When Hf1 Mn4 Ta3 [P4/mmm] is calculated with r²SCAN, the energy above hull is 49 meV/atom, the cohesive energy is 5.48 eV/atom, the states at Fermi level is 0.56 per eV per atom, the unenhanced Sommerfeld coefficient is 10.64 mJ/(mol K²), the density is 13.52 g/cm³ and the formation energy with spin-orbit coupling is -0.105 eV/atom.
When Mn1 Sc3 Te2 Zr3 [P-62m] is calculated with r²SCAN, the energy above hull is 81 meV/atom, the cohesive energy is 4.66 eV/atom, the states at Fermi level is 0.64 per eV per atom, the unenhanced Sommerfeld coefficient is 13.50 mJ/(mol K²), the density is 6.12 g/cm³ and the formation energy with spin-orbit coupling is -0.552 eV/atom.
We ran r²SCAN on TaVW2 [F-43m] and found that its energy above hull is 62 meV/atom, its cohesive energy is 7.21 eV/atom, its states at Fermi level is 0.86 per eV per atom, its unenhanced Sommerfeld coefficient is 8.12 mJ/(mol K²), its density is 15.86 g/cm³ and its formation energy with spin-orbit coupling is -0.062 eV/atom.
When As2 Ca1 Mn1 Pd1 [I-4m2] is calculated with r²SCAN, the energy above hull is 88 meV/atom, the cohesive energy is 3.81 eV/atom, the states at Fermi level is 0.45 per eV per atom, the unenhanced Sommerfeld coefficient is 5.30 mJ/(mol K²) and the density is 6.06 g/cm³.
When ZrTeSe [P63mc] is calculated with r²SCAN+rVV10, the energy above hull is 12 meV/atom, the cohesive energy is 5.03 eV/atom, the states at Fermi level is 0.06 per eV per atom, the unenhanced Sommerfeld coefficient is 0.39 mJ/(mol K²), the density is 5.69 g/cm³ and the formation energy with spin-orbit coupling is -1.299 eV/atom.
When MoCrRh4 [Amm2] is calculated with r²SCAN, the energy above hull is 57 meV/atom, the cohesive energy is 5.31 eV/atom, the states at Fermi level is 0.89 per eV per atom, the unenhanced Sommerfeld coefficient is 12.60 mJ/(mol K²) and the density is 11.17 g/cm³.
When Ga1 Rh1 U1 [P-62m] is calculated with r²SCAN, the energy above hull is 0.0 meV/atom, the cohesive energy is 5.27 eV/atom, the states at Fermi level is 0.78 per eV per atom, the unenhanced Sommerfeld coefficient is 5.49 mJ/(mol K²), the density is 12.11 g/cm³ and the formation energy with spin-orbit coupling is -0.717 eV/atom. As measured, it has a Sommerfeld coefficient of 39.9 mJ/(mol K²) (ZrNiAl type, low-temperature C/T, lowest T or extrapolated to 0 K).
When Pd4 Sc1 Zr3 [I4/mmm] is calculated with r²SCAN, the energy above hull is 77 meV/atom, the cohesive energy is 5.35 eV/atom, the states at Fermi level is 0.82 per eV per atom, the unenhanced Sommerfeld coefficient is 15.36 mJ/(mol K²) and the density is 8.38 g/cm³.
We ran r²SCAN on Fe5 Hf6 Ir1 [Cmmm] and found that its energy above hull is 54 meV/atom, its cohesive energy is 6.03 eV/atom, its states at Fermi level is 0.34 per eV per atom, its unenhanced Sommerfeld coefficient is 9.6 mJ/(mol K²), its density is 13.45 g/cm³ and its formation energy with spin-orbit coupling is -0.321 eV/atom.
We ran r²SCAN on Ga6 Mg1 [P4/mmm] and found that its energy above hull is 103 meV/atom, its cohesive energy is 2.64 eV/atom, its states at Fermi level is 0.34 per eV per atom, its unenhanced Sommerfeld coefficient is 5.67 mJ/(mol K²) and its density is 5.68 g/cm³.
We ran r²SCAN on Rh3Pd2Pt4 [C2/m] and found that its energy above hull is 31 meV/atom, its cohesive energy is 5.25 eV/atom, its states at Fermi level is 1.15 per eV per atom, its unenhanced Sommerfeld coefficient is 24.30 mJ/(mol K²), its density is 16.23 g/cm³ and its formation energy with spin-orbit coupling is -0.006 eV/atom.
When As1 Sb1 Sn2 [R3m] is calculated with r²SCAN+rVV10, the energy above hull is 89 meV/atom, the cohesive energy is 3.16 eV/atom, the states at Fermi level is 0.40 per eV per atom, the unenhanced Sommerfeld coefficient is 3.80 mJ/(mol K²), the density is 6.90 g/cm³ and the formation energy with spin-orbit coupling is 0.035 eV/atom.
When Ag2Au [C2/m] is calculated with r²SCAN, the energy above hull is 19 meV/atom, the cohesive energy is 3.10 eV/atom, the states at Fermi level is 0.26 per eV per atom, the unenhanced Sommerfeld coefficient is 1.83 mJ/(mol K²), the density is 13.14 g/cm³ and the formation energy with spin-orbit coupling is -0.045 eV/atom.
When Ag1 Pt4 Y1 [F-43m] is calculated with r²SCAN, the energy above hull is 0.0 meV/atom, the cohesive energy is 5.74 eV/atom, the states at Fermi level is 0.79 per eV per atom, the unenhanced Sommerfeld coefficient is 11.16 mJ/(mol K²), the density is 15.24 g/cm³ and the formation energy with spin-orbit coupling is -0.765 eV/atom.
When Ru2 V1 Zr1 [Fm-3m] is calculated with r²SCAN, the energy above hull is 111 meV/atom, the cohesive energy is 6.15 eV/atom, the states at Fermi level is 0.55 per eV per atom, the unenhanced Sommerfeld coefficient is 5.20 mJ/(mol K²) and the density is 9.26 g/cm³.
When Ir5 Sc6 Sn1 [Immm] is calculated with r²SCAN, the energy above hull is 76 meV/atom, the cohesive energy is 6.23 eV/atom, the states at Fermi level is 0.40 per eV per atom, the unenhanced Sommerfeld coefficient is 11.4 mJ/(mol K²), the density is 10.7 g/cm³ and the formation energy with spin-orbit coupling is -0.958 eV/atom.
When Fe3 Zr1 [P63/mmc] is calculated with r²SCAN, the energy above hull is 24 meV/atom, the cohesive energy is 5.05 eV/atom, the states at Fermi level is 0.50 per eV per atom, the unenhanced Sommerfeld coefficient is 4.72 mJ/(mol K²) and the density is 7.51 g/cm³.
When Co1 Fe1 Zr1 [Imma] is calculated with r²SCAN, the energy above hull is 47 meV/atom, the cohesive energy is 5.24 eV/atom, the states at Fermi level is 0.73 per eV per atom, the unenhanced Sommerfeld coefficient is 5.16 mJ/(mol K²) and the density is 7.89 g/cm³.
When LaCuAl3 [I-4m2] is calculated with r²SCAN, the energy above hull is 83 meV/atom, the cohesive energy is 4.15 eV/atom, the states at Fermi level is 0.29 per eV per atom, the unenhanced Sommerfeld coefficient is 3.40 mJ/(mol K²) and the density is 4.72 g/cm³.
When Al1 Pt2 [Pmma] is calculated with r²SCAN, the energy above hull is 0.0 meV/atom, the cohesive energy is 5.89 eV/atom, the states at Fermi level is 0.17 per eV per atom, the unenhanced Sommerfeld coefficient is 1.20 mJ/(mol K²), the density is 15.8 g/cm³ and the formation energy with spin-orbit coupling is -0.872 eV/atom. Experiment gives it a formation enthalpy of -264 kJ/mol (quoted from the de Boer 1988 and Pretorius 1991 compilations).
When Ca2Pd5InAl2 [P4/mbm] is calculated with r²SCAN, the energy above hull is 64 meV/atom, the cohesive energy is 4.19 eV/atom, the states at Fermi level is 0.36 per eV per atom, the unenhanced Sommerfeld coefficient is 8.5 mJ/(mol K²) and the density is 7.12 g/cm³.
We ran r²SCAN on Ge1 N2 Ti4 Zn1 [P-6m2] and found that its energy above hull is 65 meV/atom, its cohesive energy is 5.43 eV/atom, its states at Fermi level is 0.50 per eV per atom, its unenhanced Sommerfeld coefficient is 9.52 mJ/(mol K²) and its density is 5.76 g/cm³.
When Ni1 O9 Sr3 Tc2 [P-3m1] is calculated with r²SCAN+U, the energy above hull is 0.0 meV/atom, the states at Fermi level is 0.21 per eV per atom, the unenhanced Sommerfeld coefficient is 7.3 mJ/(mol K²) and the density is 6.00 g/cm³.
When B2 Fe1 Ru5 Zr2 [P4/mbm] is calculated with r²SCAN, the energy above hull is 0.0 meV/atom, the cohesive energy is 6.57 eV/atom, the states at Fermi level is 0.43 per eV per atom, the unenhanced Sommerfeld coefficient is 10.1 mJ/(mol K²) and the density is 9.62 g/cm³.